formula; symmetry; system; functional; remark; result; measured
sudburyite (PdSb); P6_3/mmc, #194; -; DFT-PBEsol; -; volume 20.2 Å³/atom; volume = 20.10 Å³/atom (diffraction)
Ag8Cr3O13; P-4, #81; -; r²SCAN+U; -; density 5.70 g/cm³; -
monoclinic NiP2; C2/c; -; DFT (r2SCAN); -; bulk modulus 120 GPa; -
B1 NbC; -; +2.4% uniaxial strain along [110]; DFT (r2SCAN); without LO-TO splitting; top optical phonon 521 cm-1; unstrained NbC (Fm-3m): zone-centre TO phonon = 17 THz, or 567 cm⁻¹ (zone-centre optical mode, TO and LO not distinguished)
Li3Ti4O9; C2/m, #12; -; DFT-PBEsol; -; "density 3.79 g/cm³; states at Fermi level 0.28 per eV per atom"; -
Na2MnGeO4; Pc, #7; -; r²SCAN+U; -; "largest atomic moment 4.04 μB; magnetisation 0.00 T; lead of parallel spins over the best other order -1 meV per magnetic atom"; -
K(NH3)2NH2; C222_1, #20; -; r²SCAN+D3; -; net moment 0.00 μB/atom; -
FeIrF6; R-3; -; DFT (r2SCAN); -; "largest atomic moment 3.93 μB; magnetisation 0.00 T; lead of parallel spins over the best other order -2 meV per magnetic atom"; -
Bi(IO3)3; R-3, #148; -; r²SCAN+rVV10; -; static permittivity 15.7; -
IrZn6; Cmmm; -; DFT (r2SCAN); -; "shear modulus 62 GPa; Young's modulus 159 GPa"; -
Y2Pt2Sn; P4/mbm, #127; -; DFT-PBE; -; "density 10.23 g/cm³; energy above competing phases 34 meV/atom; cohesive energy 5.65 eV/atom; states at Fermi level 0.46 per eV per atom"; -
SiH3Cl; Cmc2_1, #36; -; optB86b-vdW; -; calculated band gap 5.28 eV; -
RaTiO3; R-3, #148; -; r²SCANh; -; "calculated least direct gap 4.66 eV; density 7.17 g/cm³"; -
RhGa3; P4_2/mnm, #136; -; r²SCAN+D4; -; "density 7.61 g/cm³; energy above competing phases 34 meV/atom; states at Fermi level 0.14 per eV per atom"; -
GaSbO4; P2/c; -; an optimally tuned hybrid (PBE-based); -; "tuned share of exact exchange at short range 26.2 %; spread of the Wannier function that it's tuned on 0.86 Å²"; -
Sc2O3; R-3c, #167; -; DFT (r2SCAN); -; volume 11.7 Å³/atom; Sc2O3 (Ia-3): volume = 11.80 Å³/atom (diffraction)
TiAgAl2; P3m1, #156; -; DFT-PBEsol; -; "lattice constant a 2.861 Å; lattice constant c 9.142 Å; density 5.372 g/cm³; mean distance to the nearest neighbour 2.786 Å"; -
MnFeVO6; P2_1, #4; -; r²SCAN+U; -; "largest altermagnetic splitting 0.35 eV; mean altermagnetic splitting 0.080 eV; lead of the best altermagnetic order over the best other 4.7 meV per magnetic atom"; -
SrSn2As2; R-3m, #166; -; DFT (r2SCAN); -; energy of formation -0.63 eV/atom; -
L12 ScAl3; -; -; DFT (LDA); doubtful; mean Fermi velocity 7.735 10⁵ m/s; -
CsLiCdTe2; P4_2/mmc, #131; -; DFT (r2SCAN); -; "density 4.87 g/cm³; cohesive energy 2.65 eV/atom"; -
YAu4Si2; Cmmm, #65; -; DFT (r2SCAN); -; "density 12.14 g/cm³; energy above competing phases -16 meV/atom; cohesive energy 4.35 eV/atom; states at Fermi level 0.28 per eV per atom"; -
Li2YPt2As2; R-3m; -; DFT (r2SCAN); -; "density 8.46 g/cm³; cohesive energy 4.49 eV/atom; states at Fermi level 0.15 per eV per atom"; -
PbLaO2Cl; P2_1/m, #11; -; DFT (r2SCAN); -; volume 22.9 Å³/atom; -
RbAgBrCl2; I4/m; -; HSEsol; -; density 4.17 g/cm³; -
Cu2GaAlS4; I-4; -; DFT (r2SCAN); -; "density 3.96 g/cm³; energy above competing phases 1 meV/atom; cohesive energy 4.10 eV/atom"; -
Tl4InAs3; P1; no spin; r²SCAN+rVV10; -; bulk modulus 32 GPa; -
Li5BCH2; P-6m2; -; DFT (r2SCAN); -; "cohesive energy 3.24 eV/atom; states at Fermi level 0.11 per eV per atom"; -
CrH; P63/mmc; -; DFT (r2SCAN); -; "density 5.66 g/cm³; energy above competing phases 46 meV/atom; cohesive energy 2.87 eV/atom; states at Fermi level 0.33 per eV per atom"; -
pyrochlore Y2Ti2O7; -; -; DFT (r2SCAN); -; net moment 0.00 μB/atom; -
ice XI (H2O); -; -; BSE on r²SCAN; -; "linear dichroism of the O K edge 2.61 Mb; depth of the O K edge's first peak under the conduction band by the Bethe-Salpeter equation 1.0 eV"; -
RbC2O2; C2/m, #12; -; DD-r²SCANH with spin-orbit coupling; -; calculated band gap 6.20 eV; -